Calculated properties

Boltzmann equation in PET-MAD, on a structure that the potential relaxed and DFT didn't run on RaTeS3 in Pnma, temperature: 300 finished: coherence fraction κC/κL at room temperature (MLIP, BTE) = 22 %, relative weight of the four-phonon channel in the scattering of phonons that carry heat, from MLIP-based Boltzmann transport at room temperature = 12 %, phonon mean free path at which the normalized cumulative κL reaches 0.5 (BTE with an MLFF, T = 300 K) = 10.0 nm
rev-vdW-DF2 run on D022 Al3Ta, at 9 gigapascals finished: atomic volume = 14.9 Å^3/atom [measured: Al3Ta (I4/mmm) at ambient pressure: volume 15.75 Å³/atom (293 K, diffraction)]
r2SCAN run on AgTe3 in #18 finished: ΔEf = 0.02 eV atom⁻¹
PET-OMAD-S (machine-learned potential) run on AlLiSi in #216 finished: GH = 50.93 GPa, E_VRH = 121.8 GPa, elastic tensor component C11 = 126.2 GPa, elastic tensor component C12 = 37.14 GPa, elastic tensor component C44 = 55.69 GPa, Hill-averaged Poisson ratio = 0.196
GW (G0W0@PBEsol) run on zinc-blende GaAs in F-43m, +1.5% uniaxial strain along [001] finished: calculated bandgap energy = 1.10 eV [measured: unstrained GaAs (zincblende, F-43m): band gap 1.42 eV (300 K, spectroscopic ellipsometry)]
r2SCAN+D3(BJ) run on PtSnZr2S8 in #12, freestanding sheet, 1 monolayer finished: cleaving energy = 0.33 J/m²
PBE run on Mg3Si in #176 (remark: doubtful: it includes the strain energy of another functional's geometry) finished: ΔEf = 0.13 eV atom⁻¹
PBE run on Ca2EuMg2 in P42/mnm finished: atomic volume = 34.8 Å^3/atom